[lab-measured] C6H14O5NCl (P21, 54 atoms per cell, 295 K, diffraction): unit cell volume = 471.1 Å³, or 8.72 Å³ per atom
[lab-measured] Ni2Si (θ (Ni2In type), P63/mmc, Z = 2): unit cell volume = 61.31 Å³, or 10.22 Å³ per atom
[lab-measured] Sr2CeIrO6 (P21/c, Z = 2, diffraction): unit cell volume = 281.5 Å³, or 14.07 Å³ per atom
[lab-measured] Na7Al3O8 (P-1, Z = 2, diffraction): unit cell volume = 461.9 Å³, or 12.83 Å³ per atom
[lab-measured] CeVO3 (Pnma, Z = 4, diffraction): unit cell volume = 237.3 Å³, or 11.87 Å³ per atom
[lab-measured] SrGa2Ge2O8 (P21/c, 52 atoms per cell, diffraction): unit cell volume = 762.9 Å³, or 14.67 Å³ per atom
[lab-measured] MgSn4Ru (I4/mcm, Z = 4, diffraction): unit cell volume = 509 Å³, or 21.21 Å³ per atom
[lab-measured] Pd2MnGa (L2_1, Fm-3m, 16 atoms per cell): unit cell volume = 236 Å³, or 14.75 Å³ per atom